Calculated properties

DFT (r2SCAN) gives double perovskite NbO6Sr2Yb an energy above the convex hull of 0.0 meV/atom, an E_coh of 6.20 eV atom⁻¹, a ρ of 6.45 g/cm^3 and a formation enthalpy with spin-orbit coupling of -3.308 eV atom⁻¹.
DFT (r2SCAN) predicts that monoclinic sodium erbium thulium sulfide Na3ErTm2S6 (C2/m) (remark: 4f levels left out) has an energy above the convex hull of 0.0 meV/atom and a ρ of 4.83 g/cm^3.
DFT (r2SCAN) predicts that triclinic strontium metagermanate (P-1) has an energy above the convex hull of 0.0 meV/atom, an E_coh of 5.36 eV atom⁻¹ and a ρ of 4.59 g/cm^3. Experimentally, it has a density of 4.47 g/cm³ (triclinic, direct density measurement).
r2SCAN+rVV10 predicts that C10H7Cl2NO (P-1) has an energy above the convex hull of 309 meV/atom, an E_coh of 5.06 eV atom⁻¹ and a ρ of 1.69 g/cm^3.
DFT (r2SCAN) predicts that LaF3 (P63/mmc) has an energy above the convex hull of 19 meV/atom, an E_coh of 6.13 eV atom⁻¹ and a ρ of 5.92 g/cm^3. Experiment gives LaF3 (P-3c1) a cohesive energy of 6.13 eV per atom (heats of formation) and a density of 5.936 g/cm³.
DFT (r2SCAN) predicts that ZnSe2O5 (Pbcn) has an energy above the convex hull of 0.0 meV/atom, an E_coh of 3.61 eV atom⁻¹ and a ρ of 4.69 g/cm^3.
DFT (r2SCAN) predicts that rhombohedral Ag3F6Na3O6W2 (R-3) has an energy above the convex hull of 0.0 meV/atom, an E_coh of 4.71 eV atom⁻¹, a ρ of 5.97 g/cm^3 and a formation enthalpy with spin-orbit coupling of -2.202 eV atom⁻¹.
DFT (r2SCAN) predicts that AgTa2O6 (C2/m) has an energy above the convex hull of 77 meV/atom, an E_coh of 6.36 eV atom⁻¹, a ρ of 8.04 g/cm^3 and a formation enthalpy with spin-orbit coupling of -2.376 eV atom⁻¹.
r2SCAN+rVV10 predicts that triclinic Cl2PdTe (P-1) has an energy above the convex hull of 4 meV/atom, an E_coh of 3.05 eV atom⁻¹, a ρ of 5.22 g/cm^3 and a formation enthalpy with spin-orbit coupling of -0.654 eV atom⁻¹.
DFT (r2SCAN) predicts that Ba2BiGaO6 (R-3m) has an energy above the convex hull of 43 meV/atom, an E_coh of 4.75 eV atom⁻¹, a ρ of 7.34 g/cm^3 and a formation enthalpy with spin-orbit coupling of -2.081 eV atom⁻¹.
r2SCAN+rVV10 predicts that monoclinic C2F4I2 (P2_1/c) has an energy above the convex hull of 262 meV/atom, an E_coh of 3.74 eV atom⁻¹, a ρ of 3.71 g/cm^3 and a formation enthalpy with spin-orbit coupling of -1.007 eV atom⁻¹.
DFT (r2SCAN) gives U3Pt3Sb4 (I-43d) an energy above the convex hull of 0.0 meV/atom, an E_coh of 5.24 eV atom⁻¹, a ρ of 12.68 g/cm^3 and a formation enthalpy with spin-orbit coupling of -0.875 eV atom⁻¹.
DFT (r2SCAN) predicts that K2Na3InO4 (Pnnm) has an energy above the convex hull of 0.0 meV/atom, an E_coh of 3.42 eV atom⁻¹ and a ρ of 3.28 g/cm^3.
r2SCAN+rVV10 gives monoclinic C10H6Br2O2 (P2_1/c) an energy above the convex hull of 286 meV/atom, an E_coh of 5.12 eV atom⁻¹ and a ρ of 2.20 g/cm^3.
DFT (r2SCAN) gives α-Zn3P2 (P42/nmc) an energy above the convex hull of 0.0 meV/atom, an E_coh of 2.51 eV atom⁻¹ and a ρ of 4.69 g/cm^3. When it is measured, the density is 4.55 g/cm³ (tetragonal D5_9 type).
r2SCAN+U predicts that trigonal thallium lead uranium bromide TlPbUBr6 (P-31c) has an energy above the convex hull of 29 meV/atom and a ρ of 5.19 g/cm^3.
DFT (r2SCAN) predicts that hexagonal praseodymium zinc phosphide PrZn3P3 (P6_3/mmc) (remark: 4f levels left out) has an energy above the convex hull of 0.0 meV/atom and a ρ of 5.04 g/cm^3.
DFT (r2SCAN) gives cubic BaO6SbSrY (F-43m) an energy above the convex hull of 27 meV/atom, an E_coh of 5.68 eV atom⁻¹, a ρ of 6.02 g/cm^3 and a formation enthalpy with spin-orbit coupling of -2.917 eV atom⁻¹.
r2SCAN+rVV10 predicts that triclinic AgO3Se (P-1) has an energy above the convex hull of 105 meV/atom, an E_coh of 3.40 eV atom⁻¹ and a ρ of 4.84 g/cm^3.
DFT (r2SCAN) predicts that scheelite-type potassium metaperiodate has an energy above the convex hull of 78 meV/atom, an E_coh of 3.00 eV atom⁻¹, a ρ of 3.71 g/cm^3 and a formation enthalpy with spin-orbit coupling of -0.742 eV atom⁻¹. As measured, KIO4 (I41/a) has a density of 3.62 g/cm³ and a formation enthalpy of -467.2 kJ/mol, or -0.807 eV/atom (298 K).
DFT (r2SCAN) predicts that rhombohedral Er3Na3S8Te (R-3m) (remark: 4f levels left out) has an energy above the convex hull of 17 meV/atom, a ρ of 4.49 g/cm^3 and a formation enthalpy with spin-orbit coupling of -1.698 eV atom⁻¹.
DFT (r2SCAN) predicts that orthorhombic ClEuO2Sb (Cmcm) has an energy above the convex hull of 8 meV/atom, an E_coh of 4.61 eV atom⁻¹, a ρ of 6.16 g/cm^3 and a formation enthalpy with spin-orbit coupling of -2.263 eV atom⁻¹.
DFT (r2SCAN) predicts that trigonal AgGaO8Se2 (P-3) has an energy above the convex hull of 20 meV/atom, an E_coh of 3.67 eV atom⁻¹ and a ρ of 5.01 g/cm^3.
r2SCAN+U gives trigonal copper iron iridium oxide Cu2FeIrO4 (P-3m1) an energy above the convex hull of 114 meV/atom, a ρ of 7.67 g/cm^3 and a formation enthalpy with spin-orbit coupling of -0.946 eV atom⁻¹.
r2SCAN+U predicts that orthorhombic sodium lithium iron oxide Na2Li3FeO4 (Pnnm) has an energy above the convex hull of 0.0 meV/atom and a ρ of 2.90 g/cm^3.
r2SCAN+rVV10 gives monoclinic Ba2N2S (C2/c) an energy above the convex hull of 32 meV/atom, an E_coh of 4.83 eV atom⁻¹ and a ρ of 4.60 g/cm^3.
r2SCAN+rVV10 predicts that C10H10F2N2O4 (P21) has an energy above the convex hull of 303 meV/atom, an E_coh of 4.85 eV atom⁻¹ and a ρ of 1.74 g/cm^3.
r2SCAN+U predicts that orthorhombic WO2 (Pnma) (remark: One compound that might be among its lowest competing phases, W8O21 (from the Materials Project, space group Pbam, with 116 atoms in its primitive cell), went uncalculated, so the energy above the hull may be too low) has an energy above the convex hull of 70 meV/atom.
DFT (r2SCAN) gives monoclinic CsKN2O6 (C2/c) an energy above the convex hull of 14 meV/atom, an E_coh of 3.87 eV atom⁻¹ and a ρ of 2.66 g/cm^3.
r2SCAN+U gives tetragonal francium molybdenum fluoride FrMoF4 (P4/mbm) an energy above the convex hull of 0.0 meV/atom, a ρ of 5.82 g/cm^3 and a formation enthalpy with spin-orbit coupling of -2.902 eV atom⁻¹.
r2SCAN+rVV10 gives C3H2O4 (P41212) an energy above the convex hull of 259 meV/atom, an E_coh of 5.14 eV atom⁻¹ and a ρ of 1.79 g/cm^3.
DFT (r2SCAN) predicts that monoclinic europium zirconium fluoride EuZrF7 (P2_1) has an energy above the convex hull of 23 meV/atom, an E_coh of 5.56 eV atom⁻¹ and a ρ of 4.31 g/cm^3.